First-principles data

r²SCAN predicts that intermetallic Sc3Zr5 in Pmm2 has a formation energy of 0.01 eV per atom.
r2SCAN+U predicts that Rb2TlNi3F12 (rubidium thallium nickel fluoride) in R-3m has a formation energy of -2.35 eV per atom.
r²SCAN gives NdPt2SiGe in I4mm (1 + 1 superlattice) a formation energy of -0.94 eV per atom.
SevenNet-l3i5 (machine-learned potential) predicts that SnHfO3 (tin hafnium oxide) in R3m has a formation energy of -2.54 eV per atom.
r²SCAN predicts that a statistically disordered mixed crystal of BaZr0.75Bi0.25O3 in Pm-3m has a formation energy of -3.17 eV per atom.
HSE06 gives W3Si2 in P4/mbm a formation energy of 0.04 eV per atom.
r²SCAN predicts that siderite (ferrous carbonate) has a formation energy of -1.44 eV per atom. Experimentally, it has a formation enthalpy of -750.7 kJ/mol, or -1.556 eV/atom (calcite structure, powder, 298 K, transposed temperature drop calorimetry with thermodynamic cycle).
r²SCAN gives Sc4ZrCo in C2/m a formation energy of -0.06 eV per atom.
r²SCAN gives Hf3InC (hafnium indium carbide) in Pm-3m (nonmagnetic calculation) a formation energy of -0.55 eV per atom.
HSE06 gives MgHg2S3 in Cm (Cm order) a formation energy of -0.65 eV per atom.
r²SCAN gives intermetallic Sr2PtCd in R3m a formation energy of -0.56 eV per atom.
SCAN predicts that InGaO3 (indium gallium oxide) in C2/c (remark: doubtful: it includes the strain energy of another functional's geometry) has a formation energy of -1.98 eV per atom.
r2SCAN+rVV10 predicts that B1 Be1 N1 O1 in P-6m2 has a formation energy of -2.09 eV per atom.
r2SCAN+rVV10 predicts that C8H7BrO2Ru in P-1 has a formation energy of -0.25 eV per atom.
r²SCAN predicts that Ca3Cu4Zn4 in Immm has a formation energy of -0.18 eV per atom.
GGA-PBEsol gives intermetallic CoAl5 in I4/mcm a formation energy of -0.27 eV per atom.
SevenNet-l3i5 (machine-learned potential) predicts that intermetallic EuCu in P6_3/mmc has a formation energy of -0.15 eV per atom.
GGA-PBEsol gives WRh in P4/mmm a formation energy of -0.19 eV per atom.
GGA-PBEsol predicts that V4Ni3Co in P4/mmm has a formation energy of -0.04 eV per atom.
r2SCAN+U gives Sc2V2O7 (scandium vanadium oxide) in C2/m a formation energy of -3.13 eV per atom.
r²SCAN gives Tl2AcOs3O12 (thallium actinium osmium oxide) in R-3m a formation energy of -1.42 eV per atom.
HSE06 gives ZrMoC (zirconium molybdenum carbide) in P31m (remark: doubtful: it includes the strain energy of another functional's geometry) a formation energy of -0.46 eV per atom.
HSE06 gives Zr2Cd in I4/mmm a formation energy of -0.13 eV per atom.
r2SCAN+U gives FeAlCr2O6 in R3 a formation energy of -2.44 eV per atom.
r2SCAN+rVV10 predicts that Sr2Pd3AgBi4 in P-4m2 has a formation energy of -0.57 eV per atom.
SCAN predicts that SrAuSb (strontium gold antimonide) in P-6m2 (remark: doubtful: it includes the strain energy of another functional's geometry) has a formation energy of -1.08 eV per atom.
r²SCAN gives B2 Ba1 Ca1 O5 in P2_1/c a formation energy of -3.04 eV per atom.
LDA predicts that stannite-type Ag2ZnGeS4 has a formation energy of -0.46 eV per atom. When Ag2ZnGeS4 (phase not stated) is measured, the formation enthalpy is -449.2 kJ/mol (298.15 K, from equilibrium with GeS, GeS2 and ZnS, extrapolated from about 500 K, EMF of galvanic cells).
r2SCAN+U predicts that SrHfVO5 (strontium hafnium vanadium oxide) in C2/c has a formation energy of -3.25 eV per atom.
r²SCAN gives HfVP (hafnium vanadium phosphide) in Pnma a formation energy of -1.17 eV per atom.
HSEsol predicts that Cu1 Ge2 Li1 Te3 in Cm has a formation energy of -0.27 eV per atom.
r2SCAN+U predicts that NaBa3MoO6 (sodium barium molybdenum oxide) in C2/c has a formation energy of -2.65 eV per atom.